Computed values

With HSE06+D3, we obtain for HgCdTe₂ (mercury cadmium telluride) in R3m (remark: without LO-TO splitting) a highest phonon wavenumber at q = 0 (without LO–TO splitting) of 155 cm^-1. Calculations on LaBi₅O₉ (lanthanum bismuth oxide) in Cm with r²SCAN+rVV10 (remark: has imaginary modes; without LO-TO splitting) yield a highest phonon wavenumber at q = 0 (without LO–TO splitting) of 611 cm^-1. Calculations on magnesium gallium selenide in R3̄m (constrained to the MgAl₂Se₄ lattice) with PET-OMat-S+D3(BJ) (machine-learned potential) (remark: without LO-TO splitting) yield a highest phonon wavenumber at q = 0 (without LO–TO splitting) of 317 cm^-1. With r²SCAN+rVV10, we obtain for C₆H₁₂Li₂O₁₂S₂ in P1̄ (remark: without LO-TO splitting) a highest phonon wavenumber at q = 0 (without LO–TO splitting) of 3677 cm^-1. Calculations on SrYAgS₃ (strontium yttrium silver sulfide) in Cmcm with r2SCAN (remark: has imaginary modes; without LO-TO splitting) yield a highest phonon wavenumber at q = 0 (without LO–TO splitting) of 296 cm^-1. Calculations on BaSrAuAs (barium strontium gold arsenide) in F4̄3m with r2SCAN (remark: without LO-TO splitting) yield a highest phonon wavenumber at q = 0 (without LO–TO splitting) of 109 cm^-1. Calculations on intermetallic PdIn₂ in Fm3̄m with HSE06 (remark: without LO-TO splitting) yield a highest phonon wavenumber at q = 0 (without LO–TO splitting) of 149 cm^-1. With MACE-MPA-0 (machine-learned potential), we obtain for CsAuMgTe₂ (cesium gold magnesium telluride) in Cmme (remark: without LO-TO splitting) a highest phonon wavenumber at q = 0 (without LO–TO splitting) of 267 cm^-1. Measurements on GeSe (gamma, hexagonal layered, P63mc) find a highest zone-centre phonon of 269 cm⁻¹ (Raman spectroscopy). Calculations on germanium(II) selenide in R3̄m with LDA (remark: without LO-TO splitting) yield a highest phonon wavenumber at q = 0 (without LO–TO splitting) of 257 cm^-1. Calculations on antifluorite dimagnesium germanide with r2SCAN (remark: without LO-TO splitting) yield a highest phonon wavenumber at q = 0 (without LO–TO splitting) of 264 cm^-1. Calculations on Al₄As₂GaSb₃ in R3m with SevenNet-0 (machine-learned potential) (remark: without LO-TO splitting) yield a highest phonon wavenumber at q = 0 (without LO–TO splitting) of 319 cm^-1. With EAM (force field), we obtain for intermetallic Ta₂PtAl₃ in P3m1 (remark: doubtful: it relaxed to a cell whose proportions differ from the given one's by over 8%; without LO-TO splitting) a highest phonon wavenumber at q = 0 (without LO–TO splitting) of 277 cm^-1. With PBEsol, we obtain for W2IrRu in P4/mmm (remark: without LO-TO splitting) a highest phonon wavenumber at q = 0 (without LO–TO splitting) of 221 cm^-1. Calculations on titanium(II) bromide in P3̄m1 with r²SCAN+U+rVV10 (remark: without LO-TO splitting) yield a highest phonon wavenumber at q = 0 (without LO–TO splitting) of 236 cm^-1. With PBEsol, we obtain for HgSe₄SiTl₂ in I4̄2m (remark: without LO-TO splitting) a highest phonon wavenumber at q = 0 (without LO–TO splitting) of 385 cm^-1. With PET-OMat-S (machine-learned potential), we obtain for intermetallic LaYGa₂Al₂ in P3̄m1 (remark: without LO-TO splitting) a highest phonon wavenumber at q = 0 (without LO–TO splitting) of 330 cm^-1.